First-principles data

HSE06 run on cubic Cs2SBr6 (Fm-3m, no. 225) finished: theoretical VBM–CBM gap = 2.24 eV
r2SCAN+rVV10 run on cubic RbBi2 (Fd-3m, no. 227) finished: theoretical VBM–CBM gap = 0.00 eV [experiment: band gap = 0 eV (a metal, no gap)]
HSE06 run on monoclinic RbLiCd3S4 (Cm, no. 8) finished: theoretical VBM–CBM gap = 2.63 eV
PBEsol run on CuMgAs (P4/nmm) finished: theoretical VBM–CBM gap = 0.00 eV
PBEsol run on zinc-blende CdSe (F-43m) finished: theoretical VBM–CBM gap = 0.44 eV [experiment: band gap = 1.7 eV (zincblende, 300 K)]
HSE06 run on rhombohedral Ba2TiO3(TeO3) (R3m, no. 160) finished: theoretical VBM–CBM gap = 3.56 eV
r2SCAN run on rhombohedral BaSbO3 (R-3, no. 148) finished: theoretical VBM–CBM gap = 1.05 eV [experiment: BaSbO3 (breathing-distorted cubic perovskite, Fm-3m): smallest direct gap = 2.54 eV (powder, 300 K, diffuse reflectance spectroscopy)]
r2SCANh run on NaBiTi2O6 (R3) finished: theoretical VBM–CBM gap = 3.90 eV [experiment: Na0.5Bi0.5TiO3 (alloy, R3c): optical gap = 3.03 eV (ceramic, UV-visible)]
r2SCAN run on cubic RhPdCd2 (Fm-3m, no. 225) finished: theoretical VBM–CBM gap = 0.00 eV
LDA (VWN) run on Ni4PdCuSn2 (R-3m) finished: theoretical VBM–CBM gap = 0.00 eV
HSE06 run on orthorhombic CuAlSe2 (Pmc21, no. 26) finished: theoretical VBM–CBM gap = 2.03 eV [experiment: CuAlSe2 (chalcopyrite, I-42d): band gap = 2.67 eV]
optB86b-vdW run on bismoclite (BiOCl) finished: theoretical VBM–CBM gap = 2.62 eV [experiment: band gap = 3.2 eV (tetragonal)]
HSE06 run on orthorhombic KCuTiSe3 (Cmcm, no. 63) finished: theoretical VBM–CBM gap = 0.21 eV
r2SCAN run on tetragonal ScWF6 (P4/m, no. 83) finished: theoretical VBM–CBM gap = 2.16 eV
HSE06 run on tetragonal Rb2PtBr4 (P4/mmm, no. 123) finished: theoretical VBM–CBM gap = 2.88 eV
TASK run on NaCl-type CaSe finished: theoretical VBM–CBM gap = 3.35 eV [experiment: band gap = 3.85 eV (NaCl type, single crystal, 2 K, indirect, X conduction band to Γ valence band)]
HSE06@PBE run on trigonal ZrMo2O8 (P-3m1, no. 164), freestanding sheet, 1-layer-thick film finished: theoretical VBM–CBM gap = 5.10 eV
PBEsol run on tetragonal TaHfWC3 (I4mm, no. 107), constrained to the TaNbWC3 lattice finished: theoretical VBM–CBM gap = 0.00 eV
rev-vdW-DF2 run on MoPt2-type VNi2, (100) facet, 7.5 Å thick film finished: theoretical VBM–CBM gap = 0.00 eV
DD-r2SCANH with spin-orbit coupling run on Zn2PN3 (Cmc21) finished: theoretical VBM–CBM gap = 4.76 eV [experiment: band gap = 4.2 eV (powder, N K-edge X-ray emission and absorption spectroscopy)]
r2SCAN+rVV10 run on tetragonal Rb2PtI2Br4 (I4/mmm, no. 139) finished: theoretical VBM–CBM gap = 0.75 eV
HSE06 run on rhombohedral RbSbTe2 (R-3m, no. 166) finished: theoretical VBM–CBM gap = 1.18 eV
HSE06 run on rhombohedral Pb2HoBiO6 (R3, no. 146) (remark: 4f levels left out) finished: theoretical VBM–CBM gap = 3.06 eV
HSE06 run on orthorhombic RaBaTh2O6 (Imm2, no. 44) finished: theoretical VBM–CBM gap = 4.99 eV
HSE06 run on tetragonal FeO (I-4m2, no. 119) finished: theoretical VBM–CBM gap = 1.32 eV
HSE06@PBE run on zinc-blende ZnS finished: theoretical VBM–CBM gap = 3.39 eV [experiment: band gap = 3.66 eV (zincblende, 300 K, direct)]
HSE06 run on tetragonal Rb2PdBr4 (P4/mmm, no. 123) finished: theoretical VBM–CBM gap = 2.67 eV
HSE06@PBE run on BAsO4 (I-4), on the lattice of BPO4 finished: theoretical VBM–CBM gap = 6.61 eV
HSE06 run on wurtzite ZnO (P63mc, no. 186), (0001) in-plane biaxial strain of -1% finished: theoretical VBM–CBM gap = 2.51 eV [experiment: unstrained ZnO (P63mc): band gap = 3.4 eV]
r2SCAN run on ZrO2 (P42/nmc), +3% biaxial strain in the (001) plane, other dimensions held finished: theoretical VBM–CBM gap = 4.13 eV [experiment: unstrained ZrO2 (tetragonal, P42/nmc): band gap = 5.8 eV]
PBE0 run on cubic ordered AlSb0.75As0.25 (P-43m, no. 215) finished: theoretical VBM–CBM gap = 2.11 eV
HSE06 run on LiBiBr4, freestanding sheet finished: theoretical VBM–CBM gap = 3.32 eV